First-principles data

compound & space group & system & method & remark & result & lab value \\
\hline
BiInS$_{3}$ & P2$_{1}$/m & under biaxial strain of +1.6% in the (010) plane & DD-RSH-CAM & - & calculated smallest direct gap 2.453 eV & BiInS3 (Pnma): band gap = 1.3 eV (film, 500 nm, optical absorption) \\
B2 SmZn & - & - & r2SCAN & - & elastic constant (C11) 80.4 GPa; elastic constant (C12) 44.7 GPa; elastic constant (C44) 37.9 GPa & - \\
Sr$_{5}$P$_{4}$ & Cmce & 600 K & r2SCAN+rVV10 & - & frequency below which heat is carried (50%) 38 cm-1; frequency below which heat is carried (90%) 119 cm-1 & - \\
W2Co & I4/mcm & - & HSE06 & - & formation energy 0.31 eV per atom & - \\
Cd$_{3}$BeSe$_{4}$(100) & P$\bar{4}$3m & outermost layer half a layer of Cd, subsurface 2 Se, from the bulk band edges & r2SCAN+rVV10 & - & surface ionization energy 5.65 eV & - \\
LiAl$_{5}$O$_{8}$ & F$\bar{4}$3m & - & r2SCAN+rVV10 & - & calculated least direct gap 5.85 eV & - \\
CsRb$_{2}$Ag$_{3}$As$_{2}$ & R$\bar{3}$m & - & PET-MAD-S 1.6 (machine-learned potential) & - & volume 30.9 Å³ per atom & - \\
Na$_{2}$PdP$_{2}$ & Cmcm & non-spin-polarized & r2SCAN+rVV10 & - & density 3.36 g/cm³; cohesive energy 3.14 eV/atom; states at Fermi level 0.416 per eV per atom & - \\
Co$_{2}$WGa & P4/mmm & - & r2SCAN & - & unscreened plasma energy of free electrons 4.61 eV; least unscreened plasma energy over polarisations 3.96 eV; lowest plasmon 21.67 eV; sunlight absorbed by an opaque piece 43 %; daylight through a 10 nm film 23 %; width of hyperbolic range 0.00 eV & - \\
InGeTaS5 & P-1 & - & r2SCAN & - & field gradient Vzz (In) -5.27 ×10²¹ V/m²; field gradient's asymmetry (In) 0.73; quadrupole coupling size (In) 98.4 MHz; highest NQR line (In) 15.7 MHz; field gradient Vzz (Ge) 4.09 ×10²¹ V/m²; field gradient's asymmetry (Ge) 0.27 & - \\
Li$_{3}$CuO$_{3}$ & P4$_{2}$/mnm & - & r2SCAN + SOC & The undoped crystal's own electrons and holes change the coefficient by 10 μV/K or more up to 10¹⁸ per cm³ at 900 K, and the second set's often at heavier doping and lower temperature too. Those values hang on the gap, and on giving electrons and holes the same relaxation time. r2SCAN usually makes a gap too narrow; The holes are so heavy that they may hop rather than move in bands, which the calculation assumes & undoped conductivity over relaxation time (900 K) 0.00097 ×10¹⁸ per Ω m s & - \\
GaVO$_{4}$ & I$\bar{4}$ & at a pressure of 2 GPa & r2SCAN & - & lowest optical phonon at the zone centre (negative if imaginary) 126.8 cm⁻¹ & - \\
Ba$_{4}$Fe$_{2}$S$_{4}$I$_{5}$ & I4/m & - & r2SCAN+rVV10 & - & electron density of states mass 2.1 m_e; effective density of conduction states at 300 K 7.9e+19 per cm³; distance to the next conduction band of its spin 0.05 eV; hole mass 14 m_e; hole density of states mass 8.5 m_e; effective density of valence states at 300 K 6.2e+20 per cm³ & - \\
K$_{8}$Sb$_{2}$Po & Immm & - & HSE06 & - & calculated band gap 1.02 eV & - \\
MoCrGaC & P6$_{3}$mc & - & r2SCAN & - & mean Bader basin volume (Mo) 13.9 Å³; mean Bader basin volume (Cr) 9.8 Å³; mean Bader basin volume (Ga) 17.2 Å³; mean Bader basin volume (C) 9.7 Å³ & - \\
hexagonal BN & - & carbon-vacancy pair (C$_\text{B}$–v$_\text{B}$) & PBE0 & - & transition level above valence band (0/-1) 2.99 eV; transition level above valence band (-1/-2) 4.39 eV & - \\
TlLaO & P4/nmm & - & r2SCAN & - & nearest neighbours (La–O) 2.37 Å; nearest neighbours (Tl–Tl) 3.30 Å & - \\
AgOsCl$_{5}$ & C2/c & - & r2SCAN+rVV10 & - & electron effective mass 13.00 electron masses & - \\
beta-SiC & - & substitutional phosphorus impurity at the silicon site (P$_\text{Si}$) & a hydrogen-like model (on r2SCAN's band mass) & a hydrogen-like estimate & defect's deepest level by HSE06, from the nearer band edge 0.04 eV; P's donor level below the conduction-band bottom, by HSE06 0.04 eV & - \\
Sc2NbB6 & P6/mmm & - & PBEsol & - & elastic constant C33 442.6 GPa; elastic constant C44 254.0 GPa; Poisson's ratio (Hill average) 0.116; longitudinal speed of sound in a polycrystal 10.79 km/s; transverse speed of sound in a polycrystal 7.112 km/s; elastic Debye temperature 1098 K & - \\
hexagonal perovskite Ru$_2$DyBa$_3$O$_9$ & - & - & r2SCAN & - & electron effective mass 9.40 electron masses & - \\
non-crystalline Ta$_{28.57}$O$_{71.43}$ & - & substitutional palladium impurity at the tantalum site (Pd$_\text{Ta}$), mean value for the sites sampled & HSE06 & this method failed its lab check; a learned potential made the glass & effective correlation energy U (charge -2) 0.29 eV; effective correlation energy U (charge -3) 1.77 eV & - \\
OsC$_{3}$O$_{3}$ClF & P3$_{1}$ & - & PBE0 & - & formation energy -1.02 eV per atom & - \\
KTb2CuTe4 & Cmcm & - & HSE06 & 4f levels left out & calculated least direct gap 1.53 eV & - \\